First-principles data

Within r2SCAN+rVV10, AgIn₂SbTe₂ (space group I4̄m2, No. 119) is found to have an E_hull of 17 meV atom⁻¹, a crystal binding energy relative to isolated atoms of 2.99 eV atom⁻¹, a D_calc of 5.84 g cm⁻³ and a formation energy with SOC of -0.272 eV atom⁻¹.
Within HSE06, CaHg3F8 (space group Pm-3m) is found to have a calculated band gap Eg of 3.47 eV.
Mn₅Co₈Ga₃ (space group R3̄m, No. 166) was studied in r2SCAN, where its magnetic moment equals 0.27 μ_B/atom.
Within r2SCAN, the (110) face of Gd₂AsO₅ (space group P4/n, No. 85) is found to have a surface energy σ of 1.00 J m⁻².
Within r2SCAN, Ti₄W₂Al₃C₃ (space group C2/c, No. 15) is found to have a DOS(EF) (with SOC) of 0.32 per eV per atom and a cohesive energy Ec including the spin-orbit interaction of 6.25 eV atom⁻¹.
Hf4AlGe (space group P4/mcc) was studied in r2SCAN, where its DOS(EF) (with SOC) equals 0.62 per eV per atom.
TaW₈ (space group I4/mmm, No. 139) was studied in r2SCAN+rVV10, where its D_calc equals 19.05 g cm⁻³, its formation energy with respect to competing phases equals 0 meV atom⁻¹, its crystal binding energy relative to isolated atoms equals 8.44 eV atom⁻¹ and its total DOS at the Fermi energy equals 0.35 per eV per atom.
Ni on Sn's site in Zn2Sn2As3N (space group C2) was studied in r2SCAN with HSE06 band edges, where its no. of unpaired e⁻ (charge 0) equals 2.
KOsOF₄ (space group C2/m, No. 12) was studied in r2SCAN, where its CBM effective mass equals 23.00 m_e.
Within r2SCAN, MoMnInC (space group P3̄m1, No. 164) is found to have a ΔEf of -0.04 eV atom⁻¹.
GaSi₂₃ (space group Pm3̄n, No. 223) was studied in r2SCAN, where its DOS(EF) equals 0.18 per eV per atom.
NbRhGa (space group P6̄2m, No. 189) was studied in r2SCAN, where its reflectivity at 450 nm equals 53 %, its reflectivity at 550 nm equals 58 %, its reflectivity at 633 nm equals 58 % and its reflectivity at 650 nm equals 58 %.
Within r2SCAN+rVV10, Rb₂BaZn₂S₄ (space group C2/m, No. 12) is found to have a magnitude of CQ(Ba) of 77.5 MHz, a highest pure quadrupole resonance frequency of barium of 42.7 MHz, a Vzz at the Zn nucleus of -4.62 ×10²¹ V/m², an asymmetry parameter η of the Zn EFG tensor of 0.14, a magnitude of CQ(Zn) of 13.6 MHz and a highest pure quadrupole resonance frequency of zinc of 4.08 MHz.
SrPtAuBi₂ (space group P2₁/m, No. 11) was studied in r2SCAN+rVV10, where its interband ε2 at 0.5 eV equals 65, its interband ε2 at 0.75 eV equals 42, its interband ε2 at 1 eV equals 30, its interband ε2 at 1.25 eV equals 22, its interband ε2 at 1.5 eV equals 20 and its interband ε2 at 2 eV equals 15.
ZnNbF₆ (space group P312, No. 149) (at p = 10 GPa) was studied in PBEsol+DMFT, where its maximum dynamically screened moment of a d shell in the paramagnetic state equals 0.932 Bohr magnetons and its maximum equal-time d-shell moment equals 1.334 Bohr magnetons.
Within HSEsol, Be₂ZnSe₃ (space group Cc, No. 9) is found to have a calculated band gap Eg of 3.42 eV.
SrSnSeS (space group Pmm2, No. 25) was studied in HSE06+SOC, where its a-axis Seebeck coefficient αa (undoped, T = 300 K) equals -218 μV K⁻¹, its a-axis Seebeck coefficient αa (undoped, T = 600 K) equals -133 μV K⁻¹, its a-axis Seebeck coefficient αa (undoped, T = 900 K) equals -125 μV K⁻¹, its thermoelectric power of the undoped crystal parallel to the b axis at 300 K equals 687 μV K⁻¹, its thermoelectric power of the undoped crystal parallel to the b axis at 600 K equals 446 μV K⁻¹ and its thermoelectric power of the undoped crystal parallel to the b axis at 900 K equals 374 μV K⁻¹.
Within isotropic Eliashberg theory in r2SCAN, YSc₂Rh₄Al (space group P4/mmm, No. 123) (spin-orbit: if heavy) is found to have a r2SCAN-based isotropic Migdal–Eliashberg critical temperature corrected for spin-orbit interaction where applicable of 0.0 K.
Within r2SCAN, CaAuSn (space group Pnma) is found to have a DOS(EF) of 0.29 per eV per atom.
Within r2SCAN, La2PdAu4Ga3 (space group P-4m2) is found to have a Vzz at the La nucleus of -3.33 ×10²¹ V/m², an asymmetry parameter η of the La EFG tensor of 0.57, a magnitude of CQ(La) of 16.6 MHz, a highest pure quadrupole resonance frequency of lanthanum of 3.43 MHz, a Vzz at the Pd nucleus of 3.87 ×10²¹ V/m² and an asymmetry parameter η of the Pd EFG tensor of 0.00.
Within optB88-vdW, Ti₂Pd₂Ni₂InAl (space group P4̄m2, No. 115) is found to have an electronic DOS in a window of about ±0.4 eV centered on the Fermi energy of 0.788 states/eV per atom.
Within r2SCAN+rVV10, (NH₄)₂InF₅ (space group C2/c, No. 15) is found to have a N 2p electron count per atom (filled states) of 4.2, an occupied N 2p band center relative to the valence band maximum of -5.08 eV, a H 1s electron count per atom (filled states) of 0.4, an occupied H 1s band center relative to the valence band maximum of -5.20 eV, an In 5s electron count per atom (filled states) of 0.4 and an occupied In 5s band center relative to the valence band maximum of -3.71 eV.
Rh₂Cu₃ (space group R3̄m, No. 166) was studied in r2SCAN, where its ΔEf equals 0.04 eV atom⁻¹.
Tl5AsSe4Br2 (space group Amm2) was studied in r2SCAN+rVV10, where its volume equals 32.2 Å3/atom.
Within r2SCAN+rVV10, LiNbO₂(0001) (P6₃/mmc) on top of TiO₂(110) (P4₂/mnm) is found to have a separation work of 1.08 J m⁻², a shortest distance across the interface of 1.91 Å and an interface dipole of -3.37 eV.
Within PBEsol, TaWOsB (space group Cmc2₁, No. 36) is found to have a magnetic moment of 0.00 μ_B/atom.
BaAu2InSn (space group P4/nmm) was studied in r2SCAN, where its closest Au–In contact distance equals 2.76 Å, its closest Au–Sn contact distance equals 2.83 Å and its closest Ba–Au contact distance equals 3.64 Å.
Within HSE06, ordered Cd₀.₈Zn₀.₂Te (space group R3m, No. 160) is found to have a calculated minimum direct energy gap of 1.57 eV, a calculated SOC-corrected band gap of 1.27 eV and a calculated minimum direct band gap with spin-orbit coupling of 1.27 eV. Experimentally, Cd0.8Zn0.2Te (alloy, F-43m) has an optical gap of 1.57 eV (300 K, transmission cut-on energy, optical transmission). Experimentally, Cd0.8Zn0.2Te (alloy, F-43m) has a band gap of 1.57 eV (300 K, optical transmission cut-on).
Within PET-OMat-S (machine-learned potential), PtPdSi₂ (space group P4/mmm, No. 123) is found to have a G_VRH of 7.92 GPa, a Young's modulus (Voigt–Reuss–Hill average) of 23.39 GPa, a relative total energy (Fm3̄m phase taken as zero) of 15.75 meV atom⁻¹, a Voigt-Reuss-Hill Poisson ratio ν_VRH of 0.477, an aggregate compressional wave velocity VP of 4.154 km/s and a shear sound speed (polycrystalline) of 0.876 km/s.
SrSn4Se2S3 (space group Imm2) was studied in HISS+SOC, where its CBM effective mass equals 0.19 m_e.
Within r2SCAN, Sr₂MgReO₆ (space group C2/m, No. 12) is found to have a Curie transition temperature of 277 K, a magnetic transition temperature from mean-field theory (MFT) of 365 K, a TCW of 365 K and a magnon energy bandwidth of 269 meV. In the lab, Sr2MgReO6 (double perovskite, I4/m) shows a Curie-Weiss temperature of -426 K.
Ga₃P₂As (space group Pmm2, No. 25) was studied in PET-OMAD-S (machine-learned potential), where its direction-averaged lattice contribution to the thermal conductivity at 300 K equals 27.50 W m⁻¹ K⁻¹ and its directionally averaged lattice thermal conductivity at 300 K without isotope scattering equals 28.09 W m⁻¹ K⁻¹.